| Compound | Space group | System | Theory | Remark | Result | lab value |
|---|---|---|---|---|---|---|
| YRu3Si2 | P6/mmm | - | r2SCAN | metallic, and in good metals electrons carry most of the heat | bulk-to-shear modulus ratio 2.18; longitudinal sound velocity 6.36 km s⁻¹; shear sound velocity 3.39 km s⁻¹; average speed of sound 3.79 km s⁻¹; Debye temperature θ_D 448 K; minimum lattice thermal conductivity κ_min 1.2 W m⁻¹ K⁻¹ | YRu3Si2 (hexagonal, LaRu3Si2-type distorted kagome, P63/m): Debye temperature = 460 K (ceramic, calorimetric, low-temperature specific heat) |
| NaCl-type praseodymium monophosphide | - | - | r²SCAN+rVV10 | - | elastic constant C11 196 GPa; elastic constant C12 25.5 GPa; elastic constant C44 41.1 GPa | - |
| CsTlPb2Cl6 | Amm2, #38 | - | r²SCAN shifted to the HSE06 gap + spin-orbit coupling | - | long-wavelength refractive index 2.01; optical permittivity ε_opt 4.05; RI at 589 nm 2.16; birefringence Δn at long wavelengths 0.049; double refraction for 589 nm light 0.085; direct optical absorption onset E_onset at 1 μm⁻¹ 2.26 eV | - |
| monoclinic NaSbS2 | C2/c | on the r2SCAN structure | G0W0 from r²SCAN, plus r²SCAN's shift by spin-orbit coupling | - | theoretical bandgap 1.90 eV | optical gap = 1.73 eV (at room temperature, by diffuse reflectance, on a powder) |